Calculated properties

[r2SCAN meta-GGA] CaAu6Zn2 [P6/mmm]: single-crystal elastic constant C11 = 135 GPa, single-crystal elastic constant C12 = 84.1 GPa, single-crystal elastic constant C13 = 67.4 GPa, single-crystal elastic constant C33 = 150 GPa, single-crystal elastic constant C44 = 17.4 GPa
[r2SCAN meta-GGA] Na4Sn [R-3m]: mean atomic volume = 28.7 Å³ per atom
[r2SCAN meta-GGA] hexagonal Mg3Ir2In3 intermetallic [P-62m]: single-crystal elastic constant C11 = 131 GPa, single-crystal elastic constant C12 = 79.9 GPa, single-crystal elastic constant C13 = 59.4 GPa, single-crystal elastic constant C33 = 130 GPa, single-crystal elastic constant C44 = 43.8 GPa
[HSE06 hybrid DFT] sinoite (disilicon dinitride oxide), F(O)-V(Si) pair (remark: the host may rearrange around F_O–v_Si(+1); the host may rearrange around F_O–v_Si(0)): (0/+1) charge transition level above the VBM = 2.48 eV, (0/+1) charge transition level below the CBM = 4.12 eV
[r2SCAN+rVV10] monoclinic C10H16N2O4 [P21]: energy above hull (E_hull) = 271 meV/atom, cohesive energy = 4.48 eV atom⁻¹, mass density = 1.35 g/cm3
[perturbation theory (r2SCAN)] Al4SnSb2Se [I-42m]: electronic contribution to the dielectric constant as entered in AMSET = 10.7
[r2SCAN with HSE06 band edges] La3ZnAlS7 [P63], Al on Zn's site, in the growth that favours it most: defect formation enthalpy with the Fermi energy at midgap = 0.25 eV
[HSE06 hybrid DFT] tetragonal vanadium pentoxide (V2O5) [P4/n]: computed band gap = 2.42 eV; vs experiment: V2O5 (orthorhombic layered (Pmmn)): optical gap 2.3 eV (single crystal, 300 K, transmission EELS)
[DFT (PBEsol)] cubic ordered Mg0.75Zn0.25Se [P-43m]: formation energy from the elements = -1.07 eV atom⁻¹
[r2SCAN with HSE06 band edges] cubic Ca3In2Si3O12 [Ia-3d], point defect Sn(In), optimal growth conditions for forming the defect: E_f(q = +1, EF = E_VBM) = -3.41 eV, E_f(q = -1, EF = E_VBM) = 6.26 eV
[r2SCAN meta-GGA] orthorhombic Co2Ni intermetallic [Immm] (remark: elastically unstable): mass density = 9.19 g/cm3
[r2SCAN+rVV10] tetragonal NiPtAl4 intermetallic [P4/mmm]: computed band gap = 0.00 eV
[r2SCAN meta-GGA] hexagonal zirconium titanium arsenide (Zr6TiAs2) [P-62m]: bulk modulus B0 = 114 GPa
[DD-RSH-CAM] monoclinic barium calcium aluminum phosphide (Ba2CaAl2P4) [C2/m], point defect V(P), on the 4i (0.47, 0, 0.25) site (remark: further charges may be stable): (+1/+2) charge transition level above the VBM = 0.05 eV, (+1/+2) charge transition level below the CBM = 1.07 eV, (0/+1) charge transition level above the VBM = 1.11 eV, (0/+1) charge transition level below the CBM = 0.02 eV
[MVS] cubic tantalum rhodium boride (TaRh3B) [Pm-3m]: density of states within about 0.2 eV of the Fermi energy = 1.300 states/eV per atom
[DFT (PBEsol)] orthorhombic Ga4Sb4P5As3 [Pmm2]: mean atomic volume = 21.3 Å³ per atom
[r2SCAN meta-GGA] rhombohedral BaPdCu2Ga4 intermetallic [R-3m]: computed band gap = 0.00 eV
[r2SCAN meta-GGA] orthorhombic yttrium silicide (Y3Si5) [Fdd2]: average vacancy-set energy = 1.17 eV
[r2SCAN meta-GGA] hexagonal ScCu3Al2 intermetallic [P63/mmc], (10-14) face: specific surface energy = 1.62 J/m^2
[r2SCAN meta-GGA] cubic Zr2MoCd intermetallic [Fm-3m]: shear modulus = 30 GPa, Young's modulus = 83 GPa
[r2SCAN meta-GGA] cubic barium zirconium oxide (Ba6ZrO8) [Fm-3m]: effective mass of electrons = 0.73 m₀
[HSE06 with spin–orbit coupling] triclinic AgBiP2S6 [P-1], conduction-band electrons: S (300 K, doping 1e+18 cm⁻³) = -423 μV/K, S (300 K, doping 1e+19 cm⁻³) = -231 μV/K, S (300 K, doping 1e+20 cm⁻³) = -80 μV/K, S (300 K, doping 1e+21 cm⁻³) = -18 μV/K
[r2SCAN meta-GGA] CuAu-ordered GaAs0.5P0.5: average linear thermal expansion coefficient at 1000 K = 6.8 ppm/K, average linear thermal expansion coefficient at 1300 K = 6.8 ppm/K
[r2SCAN+rVV10 with HSE06 band edges] AgIn3P2Se2 [P-4m2], Sr on Ag's site: (0/+1) charge transition level above the VBM = 0.93 eV, (0/+1) charge transition level below the CBM = 0.01 eV